r²SCAN predicts that ScAu2Al2 in P4/nmm has a formation energy per atom of -0.62 eV atom⁻¹.
r²SCAN gives BaZn9Al4 in I4/mcm a formation energy per atom of -0.15 eV atom⁻¹.
GGA-PBEsol gives PtZnAgSb in F-43m a formation energy per atom of 0.04 eV atom⁻¹.
r²SCAN gives Ca2AlSn in P2_1/m a formation energy per atom of -0.55 eV atom⁻¹.
GGA-PBEsol gives Zr3NbGa2C2 in P-6m2 a formation energy per atom of -0.76 eV atom⁻¹.
r²SCAN gives Ti3IrTe6 in R-3 a formation energy per atom of -0.67 eV atom⁻¹.
HSE gives Al10As8BiP in P-4 a formation energy per atom of -0.57 eV atom⁻¹.
r²SCAN predicts that Li3SbS4 in Pmn21 has a formation energy per atom of -0.99 eV atom⁻¹.
r²SCAN gives ZrCuP2 in P4/nmm a formation energy per atom of -0.85 eV atom⁻¹.
r²SCAN gives Gd3Os2O10 in P-1 a formation energy per atom of -2.47 eV atom⁻¹.
GGA-PBEsol predicts that TiVB2 in Amm2 (3 + 3 superlattice) has a formation energy per atom of -0.86 eV atom⁻¹.
optB88-vdW predicts that TaPt2S3Se3 in P3m1 (remark: doubtful: it includes the strain energy of another functional's geometry) has a formation energy per atom of -0.60 eV atom⁻¹.
r2SCAN+rVV10 predicts that C11H8BrN3O in P-1 has a formation energy per atom of -0.06 eV atom⁻¹.
MS2 predicts that WRu2Pt in P4/mmm has a formation energy per atom of -0.21 eV atom⁻¹.
RPA@PBEsol predicts that Mn2FeZnC in P4/mmm (remark: doubtful: it includes the strain energy of another functional's geometry) has a formation energy per atom of -0.02 eV atom⁻¹.
DFT-LDA predicts that aluminum hydride (AlH3) in R-3c has a formation energy per atom of -0.13 eV atom⁻¹. In the lab, it shows a formation enthalpy of -2.73 kcal/mol (hexagonal, 298.15 K, decomposition calorimetry).
HSE predicts that ZrTiV2N4 in Pmmm (remark: doubtful: it includes the strain energy of another functional's geometry) has a formation energy per atom of -1.35 eV atom⁻¹.
r2SCAN+rVV10 predicts that NbVO5 in P2_1/m (no spin) has a formation energy per atom of -2.68 eV atom⁻¹.
r2SCAN+U gives CaFePuO6 in P-31c a formation energy per atom of -2.47 eV atom⁻¹.
r²SCAN predicts that sodium orthosilicate (Na4SiO4) in P-1 has a formation energy per atom of -2.28 eV atom⁻¹. When it is measured, the formation enthalpy is -2100 kJ/mol (298 K, Kubaschewski's thermochemical tables).
r2SCAN+rVV10 gives Cs2BaZnBi2 in Pmc2_1 a formation energy per atom of -0.65 eV atom⁻¹.
r²SCAN gives W3TaSi8 in P4/mmm a formation energy per atom of -0.33 eV atom⁻¹.
r²SCAN predicts that Mo2Pt in P-1 (no spin) has a formation energy per atom of -0.08 eV atom⁻¹.
r²SCAN gives Ga3F8 in C2/c a formation energy per atom of -2.78 eV atom⁻¹.
r²SCAN gives Y2Ni16Al in R3m a formation energy per atom of -0.24 eV atom⁻¹.
r²SCAN gives YZnIn in Imm2 a formation energy per atom of -0.56 eV atom⁻¹.
r²SCAN predicts that TiWC2 in P6_3/mmc has a formation energy per atom of -0.60 eV atom⁻¹.
r2SCAN+rVV10 gives SrCaAsI in R3m a formation energy per atom of -1.67 eV atom⁻¹.
r²SCAN gives BaPdLiGa in R3m a formation energy per atom of -0.53 eV atom⁻¹.
r²SCAN gives double perovskite Ba2CaMoO6 a formation energy per atom of -2.95 eV atom⁻¹.
r²SCAN gives BeB2S4 in Pc a formation energy per atom of -0.67 eV atom⁻¹.
r²SCAN gives Hf8Ti3Ta5Al12 in Cmm2 a formation energy per atom of -0.44 eV atom⁻¹.